SevenNet-l3i5 (machine-learned potential) predicts that Co4HfZr (F-43m) has a polycrystalline longitudinal elastic wave velocity v_l of 4.993 km/s, an aggregate shear-wave velocity V_S of 2.247 km/s and a Debye temperature derived from elastic moduli of 315.7 K.
PBEsol predicts that Zn3Se2O (Cmc21) has a polycrystalline longitudinal elastic wave velocity v_l of 4.713 km/s, an aggregate shear-wave velocity V_S of 2.363 km/s and a Debye temperature derived from elastic moduli of 300.7 K.
PBEsol predicts that Co4FeNi8 (C2/m) has a polycrystalline longitudinal elastic wave velocity v_l of 6.471 km/s, an aggregate shear-wave velocity V_S of 3.558 km/s and a Debye temperature derived from elastic moduli of 540.1 K.
r2SCAN predicts that NiTe2 (Pa-3) (on the lattice of PdTe2) has a polycrystalline longitudinal elastic wave velocity v_l of 2.864 km/s, an aggregate shear-wave velocity V_S of 1.534 km/s and a Debye temperature derived from elastic moduli of 174.9 K.
r2SCAN gives Al2EuPt (Cmcm) a polycrystalline longitudinal elastic wave velocity v_l of 3.926 km/s, an aggregate shear-wave velocity V_S of 2.283 km/s and a Debye temperature derived from elastic moduli of 273.5 K.
r2SCAN gives Hf2N4VZr (Pmmm) (on the lattice of Hf2ZrTiN4) a polycrystalline longitudinal elastic wave velocity v_l of 6.868 km/s, an aggregate shear-wave velocity V_S of 4.033 km/s and a Debye temperature derived from elastic moduli of 594.2 K.
PBEsol predicts that GaIn2Ni3Ti3 (Amm2) has a polycrystalline longitudinal elastic wave velocity v_l of 5.344 km/s, an aggregate shear-wave velocity V_S of 2.743 km/s and a Debye temperature derived from elastic moduli of 372.1 K.
r2SCAN gives Heusler Co2GaMn a polycrystalline longitudinal elastic wave velocity v_l of 6.025 km/s, an aggregate shear-wave velocity V_S of 3.385 km/s and a Debye temperature derived from elastic moduli of 497.5 K. Measurements on Co2GaMn (Fm-3m) find a Debye temperature of 360 K (L21 full Heusler, single crystal, calorimetric, specific heat).
PET-OMAD-S+D3(BJ) (machine-learned potential) predicts that barium aluminum tantalate (Ba2AlTaO6) (Fm-3m) has a polycrystalline longitudinal elastic wave velocity v_l of 6.362 km/s, an aggregate shear-wave velocity V_S of 3.671 km/s and a Debye temperature derived from elastic moduli of 525.5 K.
PBEsol gives antiperovskite Co3FeN a polycrystalline longitudinal elastic wave velocity v_l of 7.108 km/s, an aggregate shear-wave velocity V_S of 3.844 km/s and a Debye temperature derived from elastic moduli of 592.7 K.
PBEsol predicts that Rb3Sc3Te4Se2 (C2/m) has a polycrystalline longitudinal elastic wave velocity v_l of 3.611 km/s, an aggregate shear-wave velocity V_S of 2.082 km/s and a Debye temperature derived from elastic moduli of 219.6 K.
r2SCAN predicts that AlGaIr2 (Fm-3m) has a polycrystalline longitudinal elastic wave velocity v_l of 4.900 km/s, an aggregate shear-wave velocity V_S of 2.255 km/s and a Debye temperature derived from elastic moduli of 316.6 K.
MACE-MPA-0 (machine-learned potential) predicts that F6MnRb2V (Fm-3m) has a polycrystalline longitudinal elastic wave velocity v_l of 4.912 km/s, an aggregate shear-wave velocity V_S of 2.826 km/s and a Debye temperature derived from elastic moduli of 371.8 K.
PET-MAD-S 1.6 (machine-learned potential) predicts that NPtV3 (Pm-3m) has a polycrystalline longitudinal elastic wave velocity v_l of 5.601 km/s, an aggregate shear-wave velocity V_S of 2.557 km/s and a Debye temperature derived from elastic moduli of 374.0 K.
PBEsol predicts that CuNb2S5O (P1) has a polycrystalline longitudinal elastic wave velocity v_l of 4.335 km/s, an aggregate shear-wave velocity V_S of 2.350 km/s and a Debye temperature derived from elastic moduli of 285.0 K.
PBEsol predicts that GaInNiZr6 (P-6) has a polycrystalline longitudinal elastic wave velocity v_l of 4.972 km/s, an aggregate shear-wave velocity V_S of 2.617 km/s and a Debye temperature derived from elastic moduli of 320.6 K.
PBEsol predicts that Al6Mn5 (Immm) has a polycrystalline longitudinal elastic wave velocity v_l of 6.315 km/s, an aggregate shear-wave velocity V_S of 3.260 km/s and a Debye temperature derived from elastic moduli of 458.2 K.
PBEsol predicts that AsFe5 (Cmmm) has a polycrystalline longitudinal elastic wave velocity v_l of 5.819 km/s, an aggregate shear-wave velocity V_S of 3.044 km/s and a Debye temperature derived from elastic moduli of 453.2 K.
r2SCAN gives nickel germanide (NiGe) (P2_13) a polycrystalline longitudinal elastic wave velocity v_l of 4.896 km/s, an aggregate shear-wave velocity V_S of 2.191 km/s and a Debye temperature derived from elastic moduli of 315.0 K.
PBEsol gives SiTaV (P-62m) a polycrystalline longitudinal elastic wave velocity v_l of 5.883 km/s, an aggregate shear-wave velocity V_S of 3.175 km/s and a Debye temperature derived from elastic moduli of 434.6 K.
r2SCAN gives GeSnV2Zr2 (Imma) a polycrystalline longitudinal elastic wave velocity v_l of 5.333 km/s, an aggregate shear-wave velocity V_S of 2.611 km/s and a Debye temperature derived from elastic moduli of 331.5 K.
SevenNet-0 (machine-learned potential) gives Pb6SnO8 (Fm-3m) a polycrystalline longitudinal elastic wave velocity v_l of 3.799 km/s, an aggregate shear-wave velocity V_S of 1.958 km/s and a Debye temperature derived from elastic moduli of 246.2 K.